DFT results

## Mn3B4 (C2/m)
PBEsol+DMFT results
electronic heat capacity coefficient γ: 100.80 mJ/(mol K²)

## Cr5Ge3C (P63/mcm), -3.6% strain applied along the [0001] axis
PBEsol+DMFT results
electronic heat capacity coefficient γ: 40.284 mJ/(mol K²)

## Hf3NbN4 (Pmm2)
PBEsol+DMFT results
electronic heat capacity coefficient γ: 12.496 mJ/(mol K²)

## CoCu2 (P-62m)
PBEsol+DMFT results
electronic heat capacity coefficient γ: 40.86 mJ/(mol K²)

## C15 NbCo2 (Fd-3m)
PBEsol+DMFT results
electronic heat capacity coefficient γ: 14.103 mJ/(mol K²)
experiment: Sommerfeld coefficient = 18.9 mJ/(mol K²) (MgCu2 type)

## RhCu2 (C2/m)
PBEsol+DMFT results
electronic heat capacity coefficient γ: 12.048 mJ/(mol K²)

## VCrFe (P4/nmm)
PBEsol+DMFT results
electronic heat capacity coefficient γ: 23.403 mJ/(mol K²)

## Fe6SiGe2 (P-62m)
PBEsol+DMFT results
electronic heat capacity coefficient γ: 229.41 mJ/(mol K²)

## rutile-type ruthenia (RuO2)
PBEsol+DMFT results
electronic heat capacity coefficient γ: 14.316 mJ/(mol K²)
experiment: Sommerfeld coefficient = 5.13 mJ/(mol K²) (from 1.1 to 10 K, from the heat capacity, on a single crystal)

## TaRh (P4/nmm)
PBEsol+DMFT results
electronic heat capacity coefficient γ: 4.272 mJ/(mol K²)

## Hf3V (Fm-3m)
PBEsol+DMFT results
electronic heat capacity coefficient γ: 43.40 mJ/(mol K²)

## ZrCoSi (Pnma)
PBEsol+DMFT results
electronic heat capacity coefficient γ: 5.658 mJ/(mol K²)

## TiV2WN4 (P3m1), in the unit cell of TiTa2WN4
PBEsol+DMFT results
electronic heat capacity coefficient γ: 6.648 mJ/(mol K²)

## TaRhCu2 (I4/mmm)
PBEsol+DMFT results
electronic heat capacity coefficient γ: 7.292 mJ/(mol K²)

## Ir3Co(11-20) (P-6m2), 5.4 Å thick film
PBEsol+DMFT results
electronic heat capacity coefficient γ: 46.96 mJ/(mol K²)

## Sc2Os3Co (R-3m)
PBEsol+DMFT results
electronic heat capacity coefficient γ: 14.964 mJ/(mol K²)

## TiCo2Se3 (P21/m), 2D form, 2 monolayers
PBEsol+DMFT results
electronic heat capacity coefficient γ: 64.98 mJ/(mol K²)

## CrN (chromium(III) nitride) (P-6m2)
PBEsol+DMFT results
electronic heat capacity coefficient γ: 5.474 mJ/(mol K²)

## HfRh4Zn2Ga (P4/mmm)
PBEsol+DMFT results
electronic heat capacity coefficient γ: 3.296 mJ/(mol K²)

## Ba2CoAgC (P4/mmm), at 3 GPa
PBEsol+DMFT results
electronic heat capacity coefficient γ: 15.275 mJ/(mol K²)

## NbPt3 (P21/m), -3.6% biaxial strain in the (010) plane, other dimensions held
PBEsol+DMFT results
electronic heat capacity coefficient γ: 3.988 mJ/(mol K²)

## RuSn2 (I4/mcm)
PBEsol+DMFT results
electronic heat capacity coefficient γ: 4.884 mJ/(mol K²)

## paramontroseite vanadium(IV) oxide (VO2), -2.4% (010) biaxial strain
PBEsol+DMFT results
electronic heat capacity coefficient γ: 24.642 mJ/(mol K²)

## Mo2GeSe6 (C2/m)
PBEsol+DMFT results
electronic heat capacity coefficient γ: 7.767 mJ/(mol K²)

## Mo2CuAl (I4/mmm), in the unit cell of V2CuAl
PBEsol+DMFT results
electronic heat capacity coefficient γ: 4.856 mJ/(mol K²)

## dhcp palladium (Pd) (P63/mmc)
PBEsol+DMFT results
electronic heat capacity coefficient γ: 7.604 mJ/(mol K²)
experiment: Pd (Fm-3m): Sommerfeld coefficient = 9.42 mJ/(mol K²) (low-temperature calorimetry)

## Hf2VS3Te3 (P3m1), in the unit cell of Hf2NbS3Te3
PBEsol+DMFT results
electronic heat capacity coefficient γ: 56.646 mJ/(mol K²)

## Y3Ni2AuIn3(10-10) (P-62m), 6.5 Å thick film
PBEsol+DMFT results
electronic heat capacity coefficient γ: 26.802 mJ/(mol K²)

## IrCo2AgAl4 (R-3m), in the unit cell of IrCo2NiAl4
PBEsol+DMFT results
electronic heat capacity coefficient γ: 18.128 mJ/(mol K²)

## TaNb2Au6 (R-3m), under 8 GPa
PBEsol+DMFT results
electronic heat capacity coefficient γ: 6.696 mJ/(mol K²)

## Sr2CuZnO4 (P4/mmm), +2% (001) biaxial strain, out-of-plane dimension fixed
PBEsol+DMFT results
electronic heat capacity coefficient γ: 54.656 mJ/(mol K²)

## NbSi4C5 (I-4)
PBEsol+DMFT results
electronic heat capacity coefficient γ: 9.23 mJ/(mol K²)